composition, source, cell volume V [Å³]
"GeBi2Te4 (R-3m, hexagonal axes, 21 atoms per cell, powder XRD)", measured, 671
"Eu3Sb5O12 (I-43m, Z = 4, diffraction)", measured, 1344
"PbTe (Fm-3m, 8 atoms per cell, X-ray powder diffraction)", measured, 269.7
"Fe4O5 (orthorhombic, N=3 member, Cmcm, 36 atoms per cell, X-ray diffraction)", measured, 356.5
"Na2TiF6 (P-3m1, Z = 3, diffraction)", measured, 376
"C6H9O6N2SCl (P21, Z = 2, 293 K, diffraction)", measured, 506.2
"Ba3TmB3O9 (P63cm, Z = 6, diffraction)", measured, 1336
"U6Mn (tetragonal, I4/mcm, Z = 4)", measured, 551.1
"TlCu5Se3 (P42/mnm, 36 atoms per cell)", measured, 660.3
"C16H12CoN8 (P-1, Z = 1, 293 K, diffraction)", measured, 412
"VSe2 (C6, P-3m1, 3 atoms per cell)", measured, 59.99
"UN (B1, Fm-3m, Z = 4)", measured, 116.7
"Lu2Te5O13 (P-1, 40 atoms per cell, diffraction)", measured, 597.3
"YAl2 (Fd-3m, 24 atoms per cell, powder XRD)", measured, 486.1
"Cu2CdSnSe4 (stannite, I-42m, Z = 2, 300 K)", measured, 387.7
"GdIn (P4/mmm, Z = 1, diffraction)", measured, 53.39
"RbZn4P3 (P4/mmm, Z = 1, 200 K, diffraction)", measured, 165.9
"TiPd (cubic B2 (CsCl type), Pm-3m, 2 atoms per cell, 973 K)", measured, 32.16
"NaLa2IrO6 (P21/c, Z = 2, diffraction)", measured, 267.1
"CePt3B (tetragonal, P4mm, 5 atoms per cell, 15.3 K, neutron powder diffraction)", measured, 80.76
"NaMnCrF6 (P321, Z = 3, single crystal, X-ray diffraction)", measured, 350.4
"Cr2O3 (corundum (Al2O3 type), R-3c, hexagonal axes, Z = 6)", measured, 289.9
"HfGa3 (I4/mmm, 8 atoms per cell, polycrystal, powder X-ray diffraction)", measured, 135.6
"NaReO4 (scheelite, I41/a, 24 atoms per cell)", measured, 336.9